Calculated properties

| Crystal | Space group | Case | measured | Functional | Remark | Result |
|---|---|---|---|---|---|---|
| cesium cerium iodide (Cs₂CeI₆) | P-3m1, no. 164 | - | - | M06-SX | - | calculated Eg (direct) 2.302 eV |
| SnPbSi₂O₈ | Cmm2, no. 35 | - | - | PBEsol | - | calculated Eg (direct) 0.796 eV |
| yttrium tungsten nitride (YWN₃) | R3c, no. 161 | at p = 5 GPa | - | LDA | - | calculated Eg (direct) 1.593 eV |
| Cu2HgSnSTe3 | Cm | - | - | HSE06 | doubtful | calculated Eg (direct) 0.417 eV |
| C₄H₇I₂NS₂ | Cc, no. 9 | +2.4% [010] uniaxial strain, lateral dimensions fixed | - | DSH+SOC | - | calculated Eg (direct) 4.134 eV |
| In₂Ga₂PSb₃ | P3m1, no. 156 | -2.4% (0001) biaxial strain | - | r2SCANh | doubtful | calculated Eg (direct) 0.222 eV |
| MgCdSSe | Cm | - | - | HISS | - | calculated Eg (direct) 3.035 eV; hole effective mass mh* harmonically averaged over directions 0.535 m₀ |
| hafnium platinum selenide (Hf₃Pt₂Se₁₀) | C2/m, no. 12 | ultrathin sheet, N = 2 layers | - | HSEsol | - | calculated Eg (direct) 1.285 eV |
| C₄HAs₅ | P2₁/c, no. 14 | - | - | r2SCAN+D3(BJ) | - | calculated Eg (direct) 0.909 eV |
| Ba₂Ag₂ZrSe₄S | Cm, no. 8 | - | - | HSE06 | - | calculated Eg (direct) 1.125 eV |
| ZnGa2SeSTe2 | P1 | -1% biaxial strain in the (100) plane | - | PBEsol | - | calculated Eg (direct) 1.276 eV |
| Bi4O7 | P-1 | -3% biaxial strain in the (100) plane | unstrained Bi4O7 (P-1): band gap 1.82 eV (powder, UV-vis diffuse reflectance) | DD-r2SCANH | - | calculated Eg (direct) 2.679 eV |